AgVO3 (P21/m) | r²SCAN | bandgap pressure coefficient αP: -80.5 meV/GPa | computed volumetric deformation potential of the energy gap: 4.12 eV | computed direct-gap volume deformation potential aV: 2.88 eV | bulk modulus of elasticity: 51.2 GPa
K3ScSi2O7 (P63/mmc) | r²SCAN | bandgap pressure coefficient αP: 16.4 meV/GPa | computed volumetric deformation potential of the energy gap: -1.79 eV | computed direct-gap volume deformation potential aV: -1.79 eV | bulk modulus of elasticity: 109 GPa
Sr3CaO4 (Cmmm) | r²SCAN | bandgap pressure coefficient αP: -7.5 meV/GPa | computed volumetric deformation potential of the energy gap: 0.74 eV | computed direct-gap volume deformation potential aV: 0.68 eV | bulk modulus of elasticity: 98.1 GPa
MnH10C8O12 (P-1) | r2SCAN+U+rVV10 | bandgap pressure coefficient αP: -226 meV/GPa | computed volumetric deformation potential of the energy gap: 5.08 eV | logarithmic volume derivative of the magnetic moment: 0.00 | bulk modulus of elasticity: 22.5 GPa
NaMg3(HAsO4)2(AsO4) (C2/c) | r²SCAN | bandgap pressure coefficient αP: 51.2 meV/GPa | computed volumetric deformation potential of the energy gap: -5.03 eV | computed direct-gap volume deformation potential aV: -5.37 eV | bulk modulus of elasticity: 98.2 GPa
K2VO(P2O7) (P4bm) | r2SCAN+U | bandgap pressure coefficient αP: 3.3 meV/GPa | computed volumetric deformation potential of the energy gap: -0.14 eV | computed direct-gap volume deformation potential aV: -0.14 eV | logarithmic volume derivative of the magnetic moment: 0.10 | bulk modulus of elasticity: 42.5 GPa
empressite (AgTe) | r2SCAN+rVV10 | bandgap pressure coefficient αP: -19.0 meV/GPa | computed volumetric deformation potential of the energy gap: 0.70 eV | computed direct-gap volume deformation potential aV: -0.36 eV | bulk modulus of elasticity: 37.1 GPa
La2HfO5 (Cmcm) | r²SCAN | bandgap pressure coefficient αP: 2.9 meV/GPa | computed volumetric deformation potential of the energy gap: -0.37 eV | computed direct-gap volume deformation potential aV: 0.21 eV | bulk modulus of elasticity: 127 GPa
Ca2VO4 (I-42d) | r2SCAN+U | bandgap pressure coefficient αP: 21.4 meV/GPa | computed volumetric deformation potential of the energy gap: -1.68 eV | computed direct-gap volume deformation potential aV: -1.68 eV | logarithmic volume derivative of the magnetic moment: 0.11 | bulk modulus of elasticity: 78.9 GPa
BiGaSe3 (P21/m) | r2SCAN+rVV10 | bandgap pressure coefficient αP: -70.8 meV/GPa | computed volumetric deformation potential of the energy gap: 1.69 eV | computed direct-gap volume deformation potential aV: -0.97 eV | bulk modulus of elasticity: 23.9 GPa
Y(SeO3)F (P21/c) | r²SCAN | bandgap pressure coefficient αP: -3.8 meV/GPa | computed volumetric deformation potential of the energy gap: 0.25 eV | computed direct-gap volume deformation potential aV: 0.36 eV | bulk modulus of elasticity: 66.3 GPa
tetragonal BiOCl | r2SCAN+rVV10 | bandgap pressure coefficient αP: 27.8 meV/GPa | computed volumetric deformation potential of the energy gap: -1.43 eV | bulk modulus of elasticity: 51.4 GPa; vs experiment: BiOCl (P4/nmm): bulk modulus = 54 GPa (nanostructure, high-pressure X-ray diffraction)